First-principles data

- tetragonal MoVO₅ (P4/n): vdW-DF-cx density of states within about 0.4 eV of the Fermi level 0.292 states/eV per atom, spin polarisation near the Fermi level 10.38 %, largest spin moment on one atom 0.222 μB; vs experimental value: ordered moment = 0.41 μB (for V, 2 K, neutron powder diffraction)